Calculated properties

According to HSE06, BiIn3S6 [P21/m] has a calculated band-gap energy of 2.34 eV. At the r²SCAN level, Ag2Pd6S [Fm-3m] shows a stiffness matrix element C11 of 189 GPa, a stiffness matrix element C12 of 123 GPa and a stiffness matrix element C44 of 18.0 GPa. According to HSE06 with spin–orbit coupling, n-type conduction in Cu3Pt9B5 [P-62m] has a thermopower S with 1e+18 carriers/cm³ at 900 K of -23 uV/K, a thermopower S with 1e+19 carriers/cm³ at 900 K of -22 uV/K, a thermopower S with 1e+20 carriers/cm³ at 900 K of -22 uV/K and a thermopower S with 1e+21 carriers/cm³ at 900 K of -20 uV/K. At the r2SCAN with HSE06 band edges level, interstitial Ca in Ca3B2N4 [Pnnm] (remark: further charges may be stable) shows a transition level ε(2+/+) measured from the VBM of 3.45 eV, a transition level ε(2+/+) measured down from the CBM of 0.12 eV, a transition level ε(+/0) measured from the VBM of 3.54 eV and a transition level ε(+/0) measured down from the CBM of 0.03 eV. At the r²SCAN level, Ti2HfO6 [C2/m] shows an E_form of -3.42 eV per atom. According to r²SCAN, the 197Au Mössbauer spectrum of AuMn4S8 [F-43m] has a Mössbauer quadrupole splitting of gold of 0.00 mm/s. According to r²SCAN, PbAgF6 [P-1] has a ρ of 5.82 g/cc, an energy relative to competing phases of 2 meV atom⁻¹ and a cohesion energy of 3.12 eV per atom. At the r2SCAN+rVV10 level, BiTeAt [P3m1] shows an electron band mass of 0.32 m_e. At the HSE06 with spin–orbit coupling level, BaP10 [Cmc21] shows an undoped b-axis Seebeck coefficient at 900 K of -313 uV/K. According to r2SCAN+U, YIG [Ia-3d] has a volume of 11.9 Å3/atom. When Y3Fe5O12 (Ia-3d) is measured, the volume is 11.85 Å³/atom (diffraction). At the HSE06 level, n-type conduction in NiEr2As2 [P63/mmc] shows a thermopower S with 1e+18 carriers/cm³ at 900 K of -26 uV/K, a thermopower S with 1e+19 carriers/cm³ at 900 K of -26 uV/K, a thermopower S with 1e+20 carriers/cm³ at 900 K of -28 uV/K and a thermopower S with 1e+21 carriers/cm³ at 900 K of -38 uV/K. At the G0W0 from r2SCAN level, chalcopyrite silver aluminum selenide [I-42d] (on the r2SCAN structure) shows a calculated Eg (direct) of 2.66 eV. Measurements on it find a band gap of 2.7 eV (powder, diffuse reflectance). At the r²SCAN level, melilite-type Be2Dy2GeO7 (at 600 K) shows a lattice thermal conductivity of 2.9 W m-1 K-1, a lattice contribution to thermal conductivity in the isotopically pure limit of 2.9 W m-1 K-1, a phonon thermal conductivity κph in grains of size 100 nm of 2.2 W m-1 K-1, a phonon thermal diffusivity of 0.85 mm²/s, a heat capacity at constant volume (Cv) of 3.39 MJ/(m³ K) and a heat-capacity-weighted anharmonic linewidth (% of frequency) of 4.5. At the r²SCAN level, Zn3AgPt4Ba2 [P-4m2] shows a maximum ρλ over the transport axes of 43.9 ×10⁻¹⁶ Ω m². At the PBEsol level, TaV2Ge2C2 [P-3m1] shows a ρ of 8.55 g/cc, an energy relative to competing phases of 52 meV atom⁻¹ and a total density of states (TDOS) at EF of 0.69 per eV per atom. At the r²SCAN level, Ir4Ru4Fe [I4/mmm] shows a mean ε2 over 800–2500 nm (interband only, no Drude term) of 109. According to r2SCAN+rVV10, CsGeTaS5 [P-1] has a principal EFG component Vzz at the Cs site of 4.34 ×10²¹ V/m², a Cs-site field-gradient asymmetry parameter of 0.74, a magnitude of the Cs quadrupole coupling constant of 0.360 MHz, a frequency of the uppermost Cs NQR line of 0.073 MHz, a principal EFG component Vzz at the Ge site of 5.67 ×10²¹ V/m² and a Ge-site field-gradient asymmetry parameter of 0.60. According to r²SCAN, AlBe3CuO5 [R3m] has a bulk modulus B of 208 GPa. At the r2SCAN+rVV10 level, Ga2Sr2I(0001) [P63/mmc] shows a surface energy per unit area of 0.48 J/m2. According to r²SCAN, Mn6YSi6 [P6/mmm] has an Y-4d N(EF) per eV per Y atom of 0.18, a Mn-3d N(EF) per eV per Mn atom of 0.32 and a Si-3p N(EF) per eV per Si atom of 0.073. At the r2SCAN with spin–orbit coupling level, C26H20O4 [P-1] shows a valence-band spin-splitting energy of 0.00 meV, a spin-splitting parameter α of the valence band of 0.00 eV Å, a conduction-band spin splitting of 0.00 meV and a k-linear conduction-band spin-splitting coefficient of 0.00 eV Å. According to r2SCAN+rVV10, KCaAsO4·8H2O [Amm2] has a magnitude of the Ca quadrupole coupling constant of 1.62 MHz, a frequency of the uppermost Ca NQR line of 0.341 MHz, a principal EFG component Vzz at the As site of 1.61 ×10²¹ V/m², an As-site field-gradient asymmetry parameter of 0.07, a magnitude of the As quadrupole coupling constant of 12.1 MHz and a frequency of the uppermost As NQR line of 6.04 MHz. According to r2SCAN with HSE06 band edges, Cl on O's site in rhombohedral Ca3SiO5 [R3m] (site 3a at 0 0 0.83, in the growth that favours it most) (remark: further charges may be stable; The perfect crystal gains by a distortion that a defect or a carrier set off in another calculation, so it is probably unstable at 0 K, and these numbers are for the undistorted form) has a formation energy in the +1 charge state with the Fermi level at the valence band maximum of -1.96 eV and a formation energy in the 0 charge state with the Fermi level at the valence band maximum of 2.79 eV. According to r2SCAN+rVV10, tantalum triselenide [P21/m] (remark: metallic, and in good metals electrons carry most of the heat) has a ratio of bulk modulus to shear modulus of 1.78, a vl of 3.27 km s⁻¹, a transverse sound velocity of 1.85 km s⁻¹, a Debye sound velocity vD of 2.06 km s⁻¹, a Debye temp. of 220 K and a κ_min of 0.50 W m-1 K-1.